Computed values

| Crystal | System | Method | Result | measured |
|---|---|---|---|---|
| MoS2: monolayer MoS2 with 2 C and 2 H added, and 2 S removed, structure d334e3 | - | PBEsol | energy difference ΔE with respect to the starting configuration 1.49 eV | - |
| zincblende boron phosphide (110) | thickness t = 16.0 Å | r²SCAN+D3(BJ) | calculated E_g (direct) 1.766 eV | BP (F-43m): smallest direct gap = 4.25 eV (film, photo- and electroreflectance) |